Simulation summary

At the r2SCAN with HSE06 band edges level, the Zn vacancy (VZn) in MgZn₃S₄ (P4̄3m, #215) (remark: further charges may be stable) shows an unpaired-spin count for q = +3 of 1, an unpaired-spin count for q = +2 of 0.00, an unpaired-spin count for q = 0 of 0.00, an unpaired-spin count for q = -1 of 1 and an unpaired-spin count for q = -2 of 0.00.
At the MACE-MPA-0+D3(BJ) (machine-learned potential) level, MgIn2SiO6 (R3) (remark: without LO-TO splitting) shows a top zone-centre optical mode of 699 cm^-1.
According to r2SCAN+DMFT at 600 K with a fixed double counting, paramagnetic, Fe₈Al (R3̄, #148) (double counting: fixed, bands: r2scan, kelvin: 600) has an Eg (DMFT, paramagnetic) of 0.0 eV, a DMFT long-time local moment along one axis in the paramagnetic state, maximum over sites of 1.71 μ_B and a largest unscreened (instantaneous) local moment along one axis within DMFT of 2.30 μ_B.
At the r2SCAN+rVV10 with HSE06 band edges level, 1L GaSe on a RhTe₂ electrode (remark: this method failed a lab check: a barrier's change between two contacts, against spectra) shows an n-type SBH of 1.462 eV and a p-type SBH of 1.526 eV.
At the r2SCAN+rVV10 level, zinc-blende GaP (F-43m) shows a r2SCAN Boltzmann-transport lattice thermal conductivity κl along the best-conducting direction at 300 K of 106.58 W m⁻¹ K⁻¹ and a κ_lat of a polycrystal with 50 nm grains normalised to the single-crystal value (vdW-corrected r2SCAN, T = 300 K) of 14.7 %.
According to DFT-r2SCAN, zinc blende beryllium selenide (strained +1.5% in shear between [001] and [110]) has a wavenumber of the lowest-lying optical phonon at the Brillouin zone centre (negative if imaginary) of 487.4 cm^-1, a κl,avg (300 K) of 101.8 W m⁻¹ K⁻¹ and a lattice thermal conductivity (κxx + κyy + κzz)/3 at 300 K with one isotope per element of 245.5 W m⁻¹ K⁻¹.
At the DFT-r2SCAN level, Cr₂NbN₃ (P6₃/mmc, #194) shows a max. atomic moment of 2.37 μ_B, a magnetization of 0.00 T, an absolute value of the spin polarization at EF of 0.00 % and a FM stabilisation energy against the most favourable competing order of -118 meV per magnetic atom.
At the DFT-HSE06 level, LaCr(PO₄)₂ (P3̄, #147) shows an electronic dielectric constant of 3.31, a refractive index of 1.82, a double refraction of 0.014, an optical reflectivity at photon energies below Eg of 0.085 and an electronic polarizability of 14.9 Å³ per formula unit.
According to PBE0, MgLi₂SiTe₄ (I4̄2m, #121) has a computed Eg (direct) of 2.986 eV.
At the r2SCAN+U level, quadruple perovskite YCu₃Mn₄O₁₂ shows an average Bader charge of Y of 2.25 e, an average Bader charge of Cu of 1.22 e, an average Bader charge of Mn of 1.98 e and an average Bader charge of O of -1.15 e.
At the DFT-r2SCAN level, Zr₃Co₈Cu (R3m, #160) shows a magnetization of 0.70 T and a DOS spin polarization at EF of -49 %.
At the DFT-r2SCAN level, BaNb2As2 (I4/mmm) shows an absolute value of the nuclear quadrupole coupling constant of niobium of 49.4 MHz, a max. NQR freq. (Nb) of 8.24 MHz, a principal EFG component Vzz at the As site of 1.69 ×10²¹ V/m², an EFG asymmetry parameter η at the As site of 0.00, an absolute value of the nuclear quadrupole coupling constant of arsenic of 12.7 MHz and a max. NQR freq. (As) of 6.35 MHz.
According to r2SCAN + SOC, p-type conduction in InAsSe₃ (C2/m, #12) (remark: The undoped crystal's own electrons and holes change the coefficient by 10 μV/K or more up to 10¹⁹ per cm³ at 600 K and up to 10²⁰ at 900 K, and the second set's often at heavier doping and lower temperature too. Those values, of which some even have their sign reversed, hang on the gap, and on giving electrons and holes the same relaxation time. r2SCAN usually makes a gap too narrow. HSE06 gives these bands a gap of 0.87 eV) has a 900 K Seebeck coefficient when doped to 1e+20 carriers per cubic centimeter of 257 uV/K.
At the DFT-r2SCAN level, KGaP₄O₁₂ (C2/m, #12) (remark: without LO-TO splitting) shows a top zone-centre optical mode of 1326 cm^-1.
At the DFT-r2SCAN level, MoPt₃ (I4/mmm, #139) shows an unscreened free-electron (Drude) plasma energy of 5.54 eV, a minimum unscreened plasma energy over polarizations of 4.06 eV, a solar energy absorption of an opaque layer of 34 %, a daylight transmittance of a 10 nm film of 8 %, a hyperbolic bandwidth of 0.00 eV and an avg. Im ε_inter for λ from 800 to 2500 nm of 43.
When MnAl (τ (L1_0), P4/mmm) is measured, the density is 5.2 g/cm³. When MnAl (τ, tetragonally distorted CsCl type, P4/mmm) is measured, a = 2.77, c = 3.54 Å. At the DFT-PBEsol level, manganese aluminum (P4/mmm, #123) (parallel spin alignment) shows a unit-cell edge length a of 2.729 angstrom, a unit cell dimension c of 3.423 angstrom, a calculated density of 5.336 g/cc and a ⟨dNN⟩ of 2.579 angstrom.
At the PET-OMat-S+D3(BJ) (machine-learned potential) level, Sc₂GeS₄ (R3̄m, #166) shows a C44 of 5.06 GPa and a ν (Hill average) of 0.329.
At the r2SCAN+U level, Rb₂InPuCl₆ (P2₁/c, #14) shows an energy above hull (E_hull) of 38 meV atom⁻¹ and a calculated density of 3.59 g/cc.
At the DFT-r2SCAN level, Ra₃CdTa₂O₉ (P3̄m1, #164) shows a NN Ta–O separation of 1.92 angstrom, a NN Cd–O separation of 2.30 angstrom and a NN Ra–O separation of 2.94 angstrom.
At the DFT-HSE06 level, TlVBr₆ (C2/m, #12) (remark: doubtful: it relaxed to a cell whose proportions differ from the given one's by over 8%) shows a wavenumber of the lowest-lying optical phonon at the Brillouin zone centre (negative if imaginary) of 13.17 cm^-1.
At the SevenNet-l3i5 (machine-learned potential) level, K₃O₄F (I4/mmm, #139) shows a wavenumber of the lowest-lying optical phonon at the Brillouin zone centre (negative if imaginary) of 34.49 cm^-1.
At the DFT-r2SCAN level, Cr₂IrN (R3m, #160) shows an average Bader charge of Cr of 1.17 e, an average Bader charge of Ir of -0.81 e and an average Bader charge of N of -1.53 e.
At the r2SCAN+rVV10 level, La₅SnBi₄ (I4/m, #87) shows a density of states at the Fermi level with spin-orbit coupling of 0.40 per eV per atom.
Measurements on BaZnGe (P63/mmc) find a volume of 27.68 Å³/atom (diffraction). According to DFT (LDA), BaZnGe (P4/nmm, #129) has a mean atomic volume of 24.6 Å³/atom.
At the DFT-r2SCAN level, the 99Ru Mössbauer spectrum of Y2RuPt (P4/mmm) shows an isomer shift (IS) at the Ru site relative to Ru metal of -0.19 mm/s, a Ru Mössbauer quadrupole coupling constant e²qQ of 0.19 mm/s, a principal EFG component Vzz at the Ru site of 2.45 ×10²¹ V/m² and an EFG asymmetry parameter η at the Ru site of 0.00.
According to DFT-HSE06, a pair made of substitutional S and C at an interstitial site (S_Si–Cᵢ) in silicon (remark: S_Si–C_i can rearrange into a lower defect) has a pairing energy (p-type limit, EF = Ev, positive means attraction) of 1.14 eV.
At the DFT-r2SCAN level, the AgScTe₂(101̄1) surface (R3̄m, #166) (remark: perhaps lowered by a distortion) shows a γ_surf of 0.21 J/m^2.
According to r2SCAN+rVV10, ZnSnSbAs (I2₁2₁2₁, #24) has a mean onsite force constant of the zinc atoms of 95 N/m, a mean onsite force constant of the tin atoms of 151 N/m, a mean onsite force constant of the antimony atoms of 144 N/m and a mean onsite force constant of the arsenic atoms of 139 N/m.
According to rSCAN, SrGeTe₂ (R3̄m, #166) (remark: doubtful: it includes the strain energy of another functional's geometry) has a heat of formation of -0.90 eV atom⁻¹.
At the DFT-r2SCAN level, K₄PuO₅ (P1̄, #2) shows a modulus of the Pu atomic spin moment with SO coupling of 1.84 μ_B and a spin contribution to the total magnetic moment with SOC of 1.87 μB per formula unit.
At the r2SCAN+rVV10 level, C₁₃H₉Cl₂NO₃S (P1̄, #2) shows a principal EFG component Vzz at the N site of -8.33 ×10²¹ V/m², an EFG asymmetry parameter η at the N site of 0.45, an absolute value of the nuclear quadrupole coupling constant of nitrogen of 4.12 MHz, a max. NQR freq. (N) of 3.55 MHz, a principal EFG component Vzz at the S site of 5.74 ×10²¹ V/m² and an EFG asymmetry parameter η at the S site of 0.14.
According to DFT-r2SCAN, TbIrGa3 (Pnma) (remark: 4f moments left out) has a net magnetic moment μ of 0.00 μ_B/atom.